Simulation summary

With r²SCAN, we obtain for YHBrCl (space group R3m) an electronic band gap at the r2SCAN level without SOC of 4.38 eV.
With r²SCAN, we obtain for sodium monosilicide (space group C2/c) an electronic band gap at the r2SCAN level without SOC of 1.50 eV.
Calculations on Ba2SiSe2S2 (space group P21/m) with r²SCAN yield an electronic band gap at the r2SCAN level without SOC of 2.93 eV.
With r²SCAN, we obtain for cesium rhodium oxide (Cs3RhO3) (space group Cmcm) an electronic band gap at the r2SCAN level without SOC of 1.05 eV.
With r²SCAN, we obtain for barium titanium trisulfide (space group Cmc21) an electronic band gap at the r2SCAN level without SOC of 0.23 eV. In the lab, BaTiS3 (quasi-1D hexagonal, P63cm) shows a band gap of 0.35 eV (polarised infrared transmission).
Calculations on radium mercury tantalum oxide (Ra3HgTa2O9) (space group P-3m1) with r²SCAN yield an electronic band gap at the r2SCAN level without SOC of 3.56 eV.
Calculations on calcium tin chloride (Ca3SnCl8) (space group R-3m) with r²SCAN yield an electronic band gap at the r2SCAN level without SOC of 3.80 eV.
Calculations on bismuth magnesium sulfide (Bi2MgS4) (space group Fd-3m) with r²SCAN yield an electronic band gap at the r2SCAN level without SOC of 2.01 eV.
With r²SCAN, we obtain for BaSrSiS4 (space group P21/m) an electronic band gap at the r2SCAN level without SOC of 3.39 eV.
With r²SCAN, we obtain for Rb2ZnP2Se6 (space group P-1) an electronic band gap at the r2SCAN level without SOC of 2.22 eV.
Calculations on TlHgAsS3 (space group Cmce) with r²SCAN yield an electronic band gap at the r2SCAN level without SOC of 1.55 eV.
With r²SCAN, we obtain for LiSiB (space group F-43m) an electronic band gap at the r2SCAN level without SOC of 0.34 eV.